Calculated properties

Arsenic substituting for phosphorus in Zn<sub>7</sub>P<sub>10</sub> (space group Fdd2, #43) (site 16b at 0.08 0.25 0.21, in the growth that favours it most) was studied in r2SCAN with HSE06 band edges (remark: Its formation energy is below zero at every Fermi level, so either the crystal takes up this defect in bulk, or a competing phase that would limit it isn't listed), where its formation energy with Fermi level at valence band top (charge 0) equals -0.11 eV.

ZnRh<sub>2</sub>O<sub>4</sub> (110)/BaBiO<sub>3</sub> (10-1) was studied in r2SCAN+rVV10 with HSE06 band edges, where its valence offset (film less substrate) equals -0.67 eV and its conduction offset (film less substrate) equals 1.67 eV.

Within r2SCAN meta-GGA, Ca<sub>4</sub>TbO(BO<sub>3</sub>)<sub>3</sub> (space group Cm, #8) is found to have an electronic permittivity of 3.03, an ionic permittivity of 7.21, a refractive index of 1.74, a birefringence of 0.036, a reflectance below the gap of 0.073 and an electronic polarisability of 21.5 Å³ per formula unit.

Within r2SCAN meta-GGA, Y<sub>3</sub>Zn<sub>8</sub> (space group Immm, #71) is found to have a width of hyperbolic range of 0.00 eV and a mean interband ε2 from 800 to 2500 nm of 29.

Within HSE06 with spin–orbit coupling, the interface of Al<sub>0.875</sub>In<sub>0.125</sub>As with AlAs, (001) orientation, at the in-plane lattice constant of AlAs<sub>0.875</sub>Sb<sub>0.125</sub> is found to have an electron barrier from the first layer into the second of -0.0958 eV, a hole barrier from the first layer into the second of 0.0631 eV, a calculated first layer's gap of 1.93 eV and a calculated second layer's gap of 1.90 eV.

InPuSnCl<sub>6</sub> (space group P4<sub>2</sub>nm, #102) was studied in r2SCAN+U, where its magnetisation equals 0.19 T.

Within r2SCAN+U, BaMn(PO4)F2 (space group P21/c) is found to have a formation energy of -2.99 eV per atom.

Within r2SCAN+rVV10, CsPrZnTe<sub>3</sub> (space group Cmcm, #63) is found to have a volume of 37.5 Å³ per atom. Measurements on it find a volume of 37.15 Å³/atom (153 K, diffraction).

Within r2SCAN with spin–orbit coupling, CdI2-type PtO<sub>2</sub> is found to have a undoped carriers of each sign (900 K) of 2.9e+16 per cm³.

a-HfAlZrTiO<sub>x</sub> (Hf:Al:Zr:Ti = 59:18:18:5) was studied in r2SCAN+rVV10 (remark: a learned potential made the glass), where its Cahill-Pohl minimum thermal conductivity at 300 K equals 1.0 W/(m K), its Cahill-Pohl minimum thermal conductivity at high temperature equals 1.2 W/(m K), its longitudinal speed of sound equals 5.30 km/s and its transverse speed of sound equals 2.79 km/s.

Within DFT (PBEsol), Sr2VO3 (space group C2/m) is found to have an electron effective mass of 0.94 electron masses.

RbMgNpBr<sub>6</sub> (space group P-31c, #163) was studied in r2SCAN+rVV10, where its sizes of spin moments (with spin-orbit coupling, Np) equals 3.63 μB and its net spin moment (with spin-orbit coupling) equals 3.88 μB per formula unit.

Sc<sub>5</sub>Co<sub>2</sub>Ga (space group I4/mcm, #140) was studied in r2SCAN meta-GGA, where its nearest neighbours (Co–Co) equals 2.64 Å, its nearest neighbours (Sc–Co) equals 2.66 Å and its nearest neighbours (Sc–Ga) equals 2.97 Å.

Tl<sub>2</sub>HfI<sub>4</sub>Br<sub>2</sub> (space group C2/m, #12) was studied in r2SCAN+rVV10, where its energy above hull equals 13 meV/atom, its cohesive energy equals 3.30 eV/atom, its density equals 6.36 g/cm³ and its formation energy with spin-orbit coupling equals -1.013 eV/atom.

Within r2SCAN+rVV10, Ba<sub>2</sub>BeSb<sub>2</sub> (space group Ibam, #72) is found to have an energy above hull of 20 meV/atom, a cohesive energy of 3.74 eV/atom, a density of 5.19 g/cm³ and a formation energy with spin-orbit coupling of -0.960 eV/atom.

Within r2SCAN+rVV10, Sr<sub>3</sub>Ag<sub>2</sub>Sb<sub>3</sub> (space group Cmcm, #63) is found to have a states at Fermi level with spin-orbit coupling of 0.27 per eV per atom.